- TmFe4Ge2 in Pnnm, no. 58: r²SCAN electric field gradient V$_{zz}$ at Ge 1.92 ×10²¹ V/m², Ge quadrupolar asymmetry parameter η$_Q$ 0.77, magnitude of the Ge quadrupole coupling constant 9.10 MHz, position of the highest-frequency peak in the germanium NQR spectrum 1.44 MHz
- tetragonal Rh<sub>4</sub>PrB<sub>4</sub> in P4<sub>2</sub>/nmc: r²SCAN absorption cross section per unit volume of a small sphere in water from 400 to 700 nm 15 μm²/μm³, absorption cross section per unit volume of a small sphere in water from 700 to 1350 nm 5.1 μm²/μm³
- monoclinic Ti$_3$Br$_7$Cl in #8: r2SCAN+U+rVV10 hull distance 10 meV per atom, mass per unit volume 4.13 g/cm³
- monoclinic HfO$_2$ in #14, F–Y complex (F$_{i}$–Y$_{Hf}$): r²SCAN (remark: the host may rearrange around Y_Hf–F_i(-1); Y_Hf–F_i can rearrange into a lower defect; the host may rearrange around F_i(0); F_i can rearrange into a lower defect) binding energy for Y$_{Hf}$′ + F$_{i}^{×}$ -> (Y$_{Hf}$–F$_{i}$)′ (isolated defects minus complex) 0.58 eV
- ZrCoAs in Pnma: r²SCAN (remark: metallic, and in good metals electrons carry most of the heat) K/G 1.78, speed of sound (longitudinal) 5.98 km s⁻¹, transverse elastic wave velocity v$_t$ 3.39 km s⁻¹, Debye sound velocity v$_D$ 3.77 km s⁻¹, Debye temperature 455 K, minimal lattice thermal conductivity (k$_{min}$) 1.2 W m⁻¹ K⁻¹
- cubic EuPd$_3$ in #221: r²SCAN interband ε$_2$ at 3 eV 15, interband ε$_2$ at 5 eV 9.3
- hcp Hf: B3LYP isotropic shear modulus 66.9 GPa, polycrystalline Young's modulus E 167 GPa, aggregate Poisson's ratio 0.245, elastic stiffness coefficient c$_{11}$ 197 GPa, elastic stiffness coefficient c$_{12}$ 64.3 GPa, elastic stiffness coefficient c$_{13}$ 64.6 GPa; vs measured: shear modulus = 56 GPa (hcp), Young's modulus = 138 GPa (hexagonal, 298 K), Poisson's ratio = 0.289 (hcp), C11 = 181.1 GPa (hexagonal, single crystal, 293 K), C12 = 77.2 GPa (single crystal, 300 K), C13 = 66.1 GPa (single crystal, 298 K)
- hexagonal Y$_3$AsTe$_3$ in #176: r²SCAN r2SCAN gap without SOC 0.33 eV
- monoclinic Ni$_2$SiP in #14: r²SCAN N_3d(E$_F$) of Ni in states/(eV·Ni atom) 0.41, N_3p(E$_F$) of Si in states/(eV·Si atom) 0.27, N_3p(E$_F$) of P in states/(eV·P atom) 0.34
- TiFe2Pt in P4/mmm: r²SCAN electric field gradient V$_{zz}$ at Ti 0.43 ×10²¹ V/m², Ti quadrupolar asymmetry parameter η$_Q$ 0.00, magnitude of the Ti quadrupole coupling constant 2.60 MHz, position of the highest-frequency peak in the titanium NQR spectrum 0.557 MHz, electric field gradient V$_{zz}$ at Fe 3.06 ×10²¹ V/m², Fe quadrupolar asymmetry parameter η$_Q$ 0.98
- hexagonal NbCuZn in #187, cell parameters taken from NbIrZn: r²SCAN ρλ figure of merit for c-axis transport 5.790 10⁻¹⁶ Ω m²
- tetragonal Y$_2$Pd$_2$Pt$_4$Si in #139: r²SCAN first-neighbor distance r(Pt–Si) 2.31 Å, first-neighbor distance r(Pd–Si) 2.33 Å, first-neighbor distance r(Y–Pt) 3.04 Å